DFT results

According to HSE, lithium plutonium bromide (Li₂PuBr₆) (P3̄1c) has a computed min. direct gap of 2.26 eV.

According to HSE, BaIn2P2 (R-3m) has a computed min. direct gap of 0.70 eV.

According to HSE, C₂H₇NaO₄S₂ (Pna2₁) has a computed min. direct gap of 5.76 eV and a computed Eg^SOC of 5.76 eV.

According to HSE, LuSiO₂(BO₃) (P2₁/c) has a computed min. direct gap of 7.11 eV.

At the HSE level, trirutile-type magnesium ditantalate shows a computed min. direct gap of 4.51 eV. In experiments on it, the optical gap is 4.28 eV (at an unstated temperature, from the absorption edge in transmission, on a single crystal).

According to HSE, barium magnesium antimonide (BaMg₂Sb₂) (P3̄m1) has a computed min. direct gap of 2.14 eV and a computed Eg^SOC of 1.14 eV.

At the HSE level, gallium titanium fluoride (Ga₂TiF₆) (C2/m) shows a computed min. direct gap of 3.23 eV and a computed Eg^SOC of 3.23 eV.

According to HSEsol, InGa2AlO6 (Pna21) has a computed min. direct gap of 4.30 eV, a density of 6.02 g/cm³ and an energy above the convex hull of competing phases of 44 meV/atom.

According to HSE, In₂SiClF₅ (I4mm) has a computed min. direct gap of 4.12 eV and a computed Eg^SOC of 3.83 eV.

At the r2SCAN+U level, SrBiMnFeO₆ (R3) shows a computed min. direct gap of 1.74 eV.

According to HSE, Mg₂Ge₃O₈ (P6₃mc) has a computed min. direct gap of 4.89 eV, a computed Eg^SOC of 4.84 eV, a density of 4.92 g/cm³ and an energy above the convex hull of competing phases of 49 meV/atom.

At the HSE level, cesium potassium copper chloride (Cs₂KCu₂Cl₆) (C2/m) shows a computed min. direct gap of 0.39 eV.

At the r2SCAN+rVV10 level, NaGaS2 (C2/c) shows a computed min. direct gap of 3.21 eV.

According to HSE, potassium lead plutonium bromide (KPbPu₂Br₈) (P2/m) has a computed min. direct gap of 0.11 eV.

According to HSE, HfNb(PO₄)₃ (R3c) has a computed min. direct gap of 4.68 eV, a computed Eg^SOC of 4.67 eV and a computed smallest same-k valence-to-conduction gap with SOC of 4.67 eV.

At the HSE level, neodymium sulfate hydroxide (P2₁/c) (remark: 4f levels left out) shows a computed min. direct gap of 7.63 eV.